## Rh6CoNiAl8 (I4/mmm)
r2SCAN+rVV10 results
average volume per atom: 12.7 Å³/atom

## PtSc6S4 (Cmcm)
DFT (r2SCAN) results
average volume per atom: 18.7 Å³/atom

## Ge<sub>3</sub>O<sub>4</sub>Sn (P1)
rVV10 results
average volume per atom: 17.5 Å³/atom

## Na2CuP (Cmcm)
DFT (r2SCAN) results
average volume per atom: 19.3 Å³/atom
measured: volume 20.05 Å³/atom (diffraction)

## AlB (R3m)
DFT (r2SCAN) results
average volume per atom: 11.1 Å³/atom

## CaO<sub>8</sub>S<sub>2</sub>Sr (R-3)
hybrid DFT (HSE06) results
average volume per atom: 13.1 Å³/atom

## GaNi<sub>2</sub> (I4/mcm), under an applied pressure of 8 GPa
DFT (PBEsol) results
average volume per atom: 11.5 Å³/atom

## Sc<sub>3</sub>V<sub>3</sub>CH (Cm)
DFT (r2SCAN) results
average volume per atom: 15.2 Å³/atom

## CuOSY (P4/nmm), under an applied pressure of 5 GPa
r2SCAN+SOC results
average volume per atom: 14.5 Å³/atom

## NiRh<sub>2</sub>Sc<sub>3</sub>Sn<sub>3</sub> (P-62m)
DFT (r2SCAN) results
average volume per atom: 18.1 Å³/atom

## Au<sub>2</sub>Ba<sub>8</sub>InRh (P2/m)
DFT (r2SCAN) results
average volume per atom: 49.5 Å³/atom

## SeSn<sub>2</sub>Te (P-6m2)
SevenNet-l3i5 (machine-learned potential) results
average volume per atom: 30.5 Å³/atom